Formula, Space group, System, lab value, Functional, Remark, Room-temperature resistivity [μΩ·cm]
B20 PtAl, "P213, No. 198", -, "resistivity = 51 μΩ cm (cubic chiral B20 (FeSi type), single crystal, 300 K, electrical transport)", DFT-PBEsol, -, 23.9
WMo2, "P4/mmm, No. 123", fixed TaMo2 cell, -, DFT-PBEsol, -, 6.9
WMo, Fd-3m, -, -, DFT-r2SCAN, -, 6.1
TiMo3CN, "Imm2, No. 44", -, -, DFT-r2SCAN, -, 36.7
Nb5Ni4P4, I4/m, -, -, DFT-r2SCAN, -, 53.0
Sc3SiSe2, "C2/c, No. 15", -, -, DFT-PBEsol, -, 19.8
Pd2Ag2Al, "I4/mmm, No. 139", -, -, DFT-PBEsol, -, 3.7
Rh3Si4, "Pnma, No. 62", -, -, DFT-PBEsol, -, 29.0
Pd3Bi2S2, "I213, No. 199", -, -, PBEsol + SOC, -, 59.0
Zr5Si4, P41212, -, -, DFT-r2SCAN, -, 82.0
TiGe, "Pnma, No. 62", fixed TiSi cell, unstrained TiGe (Pnma): resistivity = 152.2 μΩ cm (298 K), DFT-r2SCAN, doubtful, 22.0
C15 TaCr2, -, -, -, DFT-r2SCAN, -, 38.0
CaNiGa6, "P4/mmm, No. 123", -, -, DFT-r2SCAN, -, 14.2
Ti5Ru4Rh, "P4/mmm, No. 123", -, -, DFT-r2SCAN, -, 21.0
HoCuGe, "P63mc, No. 186", -, -, DFT-r2SCAN, -, 35.1
Mg3AgGa2Al3, "P-62m, No. 189", -, -, DFT-r2SCAN, -, 10.4